Calculated properties

| crystal | space group | system | experiment | theory | remark | result |
|---|---|---|---|---|---|---|
| PdAgH | P4/mmm | element: H | - | a learned potential, harmonic, at constant volume, on a structure that the potential relaxed and DFT didn't | - | MLIP harmonic CV(298 K) 63.3 J/(mol K) |
| LiBeSb | P4/nmm | - | - | PET-OMAD-S (machine-learned potential) | - | S at 298.15 K 82.92 J/(mol K) |
| Cs₃Mg₂F₇ | I4/mmm | - | - | PBEsol, harmonic | - | ratio of upper to lower edge frequency of the lowest phonon band gap (PBEsol, 1 if no gap) 1.28; phonon zero-point energy (ZPE) with the PBEsol functional 38.6 meV/atom; vibrational contribution to the entropy at T = 298 K from DFT-PBEsol 361 J/(mol K); vibrational heat capacity at 298 K from PBEsol harmonic phonon calculations 271 J/(mol K) |
| CsCl-type RuAl | - | - | - | DFT-PBE | - | isotropically averaged linear thermal expansion coefficient (TEC) at 300 K 8.505 ppm/°C; average Grüneisen parameter at 300 K 1.856; Cp (300 K) 46.40 J/(mol K); S at 298.15 K 52.84 J/(mol K) |
| ordered Sr₀.₅Ca₀.₅ | P4/mmm | - | - | DFT-PBEsol | - | isotropically averaged linear thermal expansion coefficient (TEC) at 300 K 21.16 ppm/°C; average Grüneisen parameter at 300 K 1.021; Cp (300 K) 25.89 J/(mol K); S at 298.15 K 48.45 J/(mol K) |
| CsCuCdTe₂ | I4̄m2 | element: Cu | - | r2SCAN+rVV10, harmonic | - | band-edge frequency ratio f_upper/f_lower of the first phononic bandgap calculated with r2SCAN (1 if no gap exists) 1.27; zero-point energy EZP from r2SCAN phonons 14.5 meV/atom; phonon entropy at 298 K calculated with r2SCAN 269.5 J/(mol K); r2SCAN Cu-projected mean phonon frequency ⟨ω⟩ 51 cm-1; mean force constant of Cu from dispersion-corrected r2SCAN 11 N/m |
| NaCl-type KH | - | - | linear thermal expansion coefficient 31.9 10⁻⁶/K (295 to 543 K, in situ synchrotron powder XRD), heat capacity 38 J/(mol K) (298 K) | DFT-PBE | doubtful | isotropically averaged linear thermal expansion coefficient (TEC) at 300 K 39.90 ppm/°C; average Grüneisen parameter at 300 K 1.202; Cp (300 K) 40.00 J/(mol K); S at 298.15 K 51.62 J/(mol K) |
| Pb₆Mg₂Ge₁₁O₃₀ | P3 | - | - | a learned potential, quasi-harmonic to first order, at constant pressure, on a structure that the potential relaxed and DFT didn't | - | heat capacity at constant pressure at 300 K by a learned potential 882 J/(mol K) |
| zincblende BP | - | - | linear thermal expansion coefficient 3 10⁻⁶/K (300 K), heat capacity 29.6 J/(mol K) (cubic), standard entropy 27 J/(mol K) | DFT-PBEsol | - | isotropically averaged linear thermal expansion coefficient (TEC) at 300 K 2.861 ppm/°C; average Grüneisen parameter at 300 K 0.690; Cp (300 K) 29.38 J/(mol K); S at 298.15 K 19.952 J/(mol K) |
| ordered PtCd₀.₅Zn₀.₅ | P4/mmm | - | - | PET-MAD, harmonic, on a structure that the potential relaxed and DFT didn't | - | first phononic band gap edge ratio from a machine-learned interatomic potential (upper/lower, 1 when there is no gap) 1; zero-point energy from a machine-learned potential 23.3 meV/atom; S_vib (298 K, MLIP) 80.4 J/(mol K) |
| ScZr₂Ga | P4/mmm | - | - | PET-OMAD, quasi-harmonic to first order, at constant pressure (on a structure that the potential relaxed and DFT didn't) | - | heat capacity at constant pressure at 300 K by a learned potential 99.2 J/(mol K) |
| Eu₂Cr₅O₁₀ | P1̄ | - | - | PET-OMat, harmonic, at constant volume, on a structure that the potential relaxed and DFT didn't | - | MLIP harmonic CV(298 K) 325 J/(mol K) |
| ScNb₄GaSi₃ | Pc | - | - | PBEsol, quasi-harmonic to first order, at constant pressure, with the electrons' part, if any | - | molar heat capacity Cp at 300 K using the PBEsol functional 201.6 J/(mol K) |
| beta-HgS | - | - | heat capacity 48.8 J/(mol K) (sphalerite, 300 K), standard entropy 19.9 cal/(mol K) (metacinnabar) | DFT-PBEsol | - | Cp (300 K) 47.00 J/(mol K); S at 298.15 K 87.50 J/(mol K) |
| NbP | P6̄m2 | - | - | PET-OMAD-S (machine-learned potential) | - | isotropically averaged linear thermal expansion coefficient (TEC) at 300 K 7.346 ppm/°C; average Grüneisen parameter at 300 K 1.619; Cp (300 K) 43.72 J/(mol K); S at 298.15 K 44.94 J/(mol K) |
| In₂ScN₃ | P3̄m1 | - | - | PET-OMAD-S (machine-learned potential) | - | S at 298.15 K 130.68 J/(mol K) |
| Sr₂MnFeO₆ | Fm3̄m | - | - | r2SCAN+U, harmonic | - | upper limit over lower limit of the lowest-frequency gap in the r2SCAN+U phonon spectrum (set to 1 without a gap) 1.11; zero-point vibrational energy (ZPVE) calculated with r2SCAN+U 53.5 meV/atom; r2SCAN+U vibrational entropy S_vib at 298 K 221 J/(mol K); wavenumber of the octahedral tilting phonon from r2SCAN with a Hubbard U correction (negative when imaginary) 95 cm-1 |
| KCoTe2 | P-3m1 | element: Te | - | a learned potential, harmonic, on a structure that the potential relaxed and DFT didn't | - | first phononic band gap edge ratio from a machine-learned interatomic potential (upper/lower, 1 when there is no gap) 1.28; zero-point energy from a machine-learned potential 26.3 meV/atom; S_vib (298 K, MLIP) 149.6 J/(mol K); MLIP-predicted mean tellurium phonon frequency 115 cm-1; 1D u_rms (Te, 298 K, ML potential) 0.088 Å |
| AlB2-type ScB₂ | - | - | linear thermal expansion coefficient 7.1 10⁻⁶/K (293 to 873 K, average over directions), linear thermal expansion coefficient 7.6 10⁻⁶/K (AlB2 type, along c, 293 to 873 K, X-ray diffraction) | PET-OMAD-S (machine-learned potential) | - | lowest q = 0 optical phonon frequency ν_opt (minus sign if imaginary) 414.2 cm-1; isotropically averaged linear thermal expansion coefficient (TEC) at 300 K 5.624 ppm/°C; linear thermal expansion coefficient perpendicular to the c axis at 300 K 1.704 ppm/°C; c-axis coefficient of thermal expansion (CTE) at 300 K 13.47 ppm/°C; average Grüneisen parameter at 300 K 1.070; Cp (300 K) 49.47 J/(mol K) |
| PrMgCu₂ | P6₃/mmc | - | - | a learned potential, quasi-harmonic to first order, at constant pressure, on a structure that the potential relaxed and DFT didn't | - | heat capacity at constant pressure at 300 K by a learned potential 98.0 J/(mol K) |
| InMo₃Te₃ | P6₃/m | - | - | a learned potential, quasi-harmonic to first order, at constant pressure, on a structure that the potential relaxed and DFT didn't | - | heat capacity at constant pressure at 300 K by a learned potential 170.8 J/(mol K) |
| BaCa₂Bi₂ | P3̄m1 | element: Ca | - | PBEsol, harmonic | - | ratio of upper to lower edge frequency of the lowest phonon band gap (PBEsol, 1 if no gap) 1.29; phonon zero-point energy (ZPE) with the PBEsol functional 18.7 meV/atom; vibrational contribution to the entropy at T = 298 K from DFT-PBEsol 235.0 J/(mol K); phonon band centre of the Ca sublattice (DFT-PBEsol) 152 cm-1; PBEsol average force constant of calcium 58 N/m; DFT-PBEsol per-axis ⟨u²⟩^(1/2) of Ca at T = 0 K 0.0568 Å |
| rock-salt TaC | Fm-3m | - | linear thermal expansion coefficient 6.29 10⁻⁶/K (fcc), heat capacity 36.85 J/(mol K) (B1, 300 K, stoichiometric TaC1.00), standard entropy 10.1 cal/(mol K) (298 K) | DFT-PBEsol | - | isotropically averaged linear thermal expansion coefficient (TEC) at 300 K 5.170 ppm/°C; average Grüneisen parameter at 300 K 1.919; Cp (300 K) 37.26 J/(mol K); S at 298.15 K 40.78 J/(mol K) |
| KI | Fm3̄m | at 2 GPa | KI (Fm-3m) at ambient pressure: heat capacity 52.9 J/(mol K) (298 K), standard entropy 106.32 J/(mol K) (298.15 K) | DFT-PBEsol | - | Cp (300 K) 50.36 J/(mol K); S at 298.15 K 97.88 J/(mol K) |